First-principles data

tetragonal PbTiO$_{3}$ (P4mm, #99) by LDA → calculated VBM–CBM gap 1.69 eV
cubic NiGe$_{3}$P$_{4}$ (P$\bar{4}$3m, #215) by HSE06 → calculated VBM–CBM gap 0.40 eV
B2NP (Amm2), -1.5% uniaxial strain along [100] by GW (G0W0 from PBEsol) → calculated VBM–CBM gap 1.04 eV
SiGe (P-6m2), -1% biaxial strain in the (10-10) plane by r²SCAN → calculated VBM–CBM gap 0.45 eV; vs lab value: Si0.5Ge0.5 (alloy, amorphous): optical gap 1.43 eV (film, hydrogenated a-Si,Ge:H, about 50 at.% Ge, magnetron sputtered, Tauc plot)
Nd2InGe2 (P4/mbm) by r²SCAN (remark: 4f levels left out) → calculated VBM–CBM gap 0.00 eV
tetragonal BeZnS$_{2}$ (P$\bar{4}$m2, #115) by r²SCAN → calculated VBM–CBM gap 3.53 eV
cubic LiSb$_{2}$ (Fm$\bar{3}$m, #225) by r²SCAN → calculated VBM–CBM gap 0.00 eV
frankdicksonite (BaF$_{2}$), at a pressure of 10 GPa by GW (G0W0 from PBE) → calculated VBM–CBM gap 10.05 eV; vs lab value: BaF2 (Fm-3m) at ambient pressure: band gap 10.5 eV
WMoGe2Si2 (P4/mmm) by GGA-PBEsol → calculated VBM–CBM gap 0.00 eV
cubic ordered ZnSe$_{0.75}$S$_{0.25}$ (P$\bar{4}$3m, #215) by GLLB-SC → calculated VBM–CBM gap 2.62 eV
KScSe2 (R-3m) by HSE06 → calculated VBM–CBM gap 2.32 eV
tetragonal ordered Mg$_{0.5}$Cd$_{0.5}$O (P4/mmm, #123) by GGA-PBEsol → calculated VBM–CBM gap 0.32 eV
orthorhombic Li$_{3}$AsF$_{6}$ (Fmm2, #42) by r²SCAN → calculated VBM–CBM gap 4.11 eV
K2Ge2O5 (Cc) by HSE06 → calculated VBM–CBM gap 4.66 eV
orthorhombic ordered Na$_{2}$AuSb$_{0.5}$As$_{0.5}$ (Amm2, #38) by GLLB-SC → calculated VBM–CBM gap 1.34 eV
rhombohedral PbSnCS (R3m, #160) by rev-vdW-DF2 → calculated VBM–CBM gap 0.00 eV
monoclinic Sb$_{2}$O$_{3}$ (C2, #5), spin-unpolarized by r2SCAN+rVV10 → calculated VBM–CBM gap 3.40 eV; vs lab value: Sb2O3 (phase not stated): band gap 4.2 eV
tetragonal Mn$_{2}$Sb (P4/nmm, #129) by GGA-PBE (remark: not the ground state) → calculated VBM–CBM gap 0.00 eV
tetragonal ordered HgBr$_{0.5}$Cl$_{0.5}$ (I4mm, #107) by r2SCAN+rVV10 → calculated VBM–CBM gap 2.39 eV
monoclinic ordered Ga$_{0.5}$Al$_{1.5}$BAs$_{2}$P (Cm, #8) by HSE03 → calculated VBM–CBM gap 0.84 eV
TlGeI2Cl (Pm) by HSE06 → calculated VBM–CBM gap 2.47 eV
rhombohedral BP$_{3}$ (R$\bar{3}$m, #166) by r²SCAN → calculated VBM–CBM gap 0.00 eV
orthorhombic Na$_{2}$Zn$_{3}$S$_{4}$ (Ibam, #72) by HSE06 → calculated VBM–CBM gap 3.25 eV
CsBa2NbO5 (I4/mcm) by HSE06 → calculated VBM–CBM gap 3.29 eV